Calculations on wurtzite ZnTe (space group P63mc) with DFT (PBEsol) yield an entropy at 298.15 K of 82.24 J/(mol K). When ZnTe (F-43m) is measured, the standard entropy is 79.496 J/(mol K).

With PET-OMAD, quasi-harmonic to first order, at constant pressure (on a structure that the potential relaxed and DFT didn't), we obtain for Heusler ScNi2Sn a heat capacity at constant pressure at 300 K by a learned potential of 97.6 J/(mol K).

With PET-MAD, harmonic (on a structure that the potential relaxed and DFT didn't), we obtain for δ1-molybdenum mononitride (MoN) a ratio of the lowest phonon gap's upper edge to its lower (1 if there is no gap) by a learned potential of 1, a zero-point energy by a learned potential of 54.2 meV per atom, a vibrational entropy at 298 K by a learned potential of 43.6 J/(mol K) and a harmonic heat capacity at 298 K by a learned potential of 41.6 J/(mol K).

Calculations on Na2BeN4 (space group Aea2) with a learned potential, harmonic, on a structure that the potential relaxed and DFT didn't yield a ratio of the lowest phonon gap's upper edge to its lower (1 if there is no gap) by a learned potential of 1.01, a zero-point energy by a learned potential of 90.6 meV per atom and a vibrational entropy at 298 K by a learned potential of 142.1 J/(mol K).

With PET-OMAD-S (machine-learned potential), we obtain for ordered CaSe0.5S0.5 (space group P4/mmm) a mean linear thermal expansion coefficient at 300 K of 15.47 10⁻⁶/K, a mean Grüneisen parameter at 300 K of 1.535, a heat capacity at constant pressure at 300 K of 47.98 J/(mol K) and an entropy at 298.15 K of 63.94 J/(mol K).

Calculations on A15 Mo3Ga (space group Pm-3n) with DFT (PBEsol) yield a lowest optical phonon at the zone centre (negative if imaginary) of 143.2 cm⁻¹, a mean linear thermal expansion coefficient at 300 K of 6.259 10⁻⁶/K, a mean Grüneisen parameter at 300 K of 1.795, a heat capacity at constant pressure at 300 K of 94.24 J/(mol K) and an entropy at 298.15 K of 112.48 J/(mol K).

With DFT (LDA), we obtain for B2 RhAl (space group Pm-3m) a mean linear thermal expansion coefficient at 300 K of 8.329 10⁻⁶/K, a mean Grüneisen parameter at 300 K of 1.965, a heat capacity at constant pressure at 300 K of 45.22 J/(mol K) and an entropy at 298.15 K of 49.40 J/(mol K).

Calculations on KLiTe (space group P4/nmm) with DFT (PBEsol) yield a lowest optical phonon at the zone centre (negative if imaginary) of 68.44 cm⁻¹, a mean linear thermal expansion coefficient at 300 K of 29.03 10⁻⁶/K, a thermal expansion coefficient across the c axis at 300 K of 29.90 10⁻⁶/K, a thermal expansion coefficient along the c axis at 300 K of 27.28 10⁻⁶/K, a mean Grüneisen parameter at 300 K of 1.377 and a heat capacity at constant pressure at 300 K of 72.90 J/(mol K).

Calculations on ThIrSn (space group P-62m) (element: Sn) with PBEsol, harmonic yield a ratio of the lowest phonon gap's upper edge to its lower (1 if there is no gap) by PBEsol of 1, a zero-point energy by PBEsol of 20.8 meV per atom, a vibrational entropy at 298 K by PBEsol of 127.2 J/(mol K), a mean frequency of Sn's vibrations by PBEsol of 143 cm⁻¹, a mean force constant of Sn by PBEsol of 153 N/m and a root-mean-square displacement of Sn along one axis at 0 K by PBEsol of 0.0334 Å.

With r2SCAN, harmonic, at constant volume, we obtain for CsCaAuHg3 (space group P3m1) a harmonic heat capacity at 298 K by r2SCAN of 147.6 J/(mol K).

With PET-OMAD-S (machine-learned potential), we obtain for rock-salt lead monotelluride (PbTe) a mean linear thermal expansion coefficient at 300 K of 25.31 10⁻⁶/K, a mean Grüneisen parameter at 300 K of 2.518, a heat capacity at constant pressure at 300 K of 52.22 J/(mol K) and an entropy at 298.15 K of 110.98 J/(mol K). In experiments on it, the linear thermal expansion coefficient is 19.8 10⁻⁶/K (cubic, 300 K), the Grüneisen parameter is 2 (approximate value), the heat capacity is 50.7 J/(mol K) and the standard entropy is 110 J/(mol K) (298 K).

Calculations on ordered In0.75Al0.25Sb (space group P-43m) with PET-OMAD-S (machine-learned potential) yield a lowest optical phonon at the zone centre (negative if imaginary) of 41.40 cm⁻¹, a mean linear thermal expansion coefficient at 300 K of 6.318 10⁻⁶/K, a mean Grüneisen parameter at 300 K of 0.681, a heat capacity at constant pressure at 300 K of 47.90 J/(mol K) and an entropy at 298.15 K of 82.66 J/(mol K).

With PET-OMAD-S (machine-learned potential), we obtain for Sc2AgRh (space group P4/mmm) a mean linear thermal expansion coefficient at 300 K of 12.81 10⁻⁶/K, a mean Grüneisen parameter at 300 K of 1.943, a heat capacity at constant pressure at 300 K of 97.16 J/(mol K) and an entropy at 298.15 K of 146.32 J/(mol K).

With r2SCAN, harmonic, we obtain for Cs2KTiF6 (space group I4/mmm) a ratio of the lowest phonon gap's upper edge to its lower (1 if there is no gap) by r2SCAN of 1.14, a zero-point energy by r2SCAN of 35.9 meV per atom and a vibrational entropy at 298 K by r2SCAN of 356 J/(mol K).

With a learned potential, harmonic, at constant volume, on a structure that the potential relaxed and DFT didn't, we obtain for CaAl2Si2O8 (space group P321) (element: Ca) a harmonic heat capacity at 298 K by a learned potential of 205 J/(mol K). In experiments on CaAl2Si2O8 (P-1), the heat capacity is 211.4 J/(mol K) (298.15 K, evaluated compilation).

Calculations on Sc2BN (space group Cmcm) with PBEsol, quasi-harmonic to first order, at constant pressure yield a heat capacity at constant pressure at 300 K by PBEsol of 77.6 J/(mol K).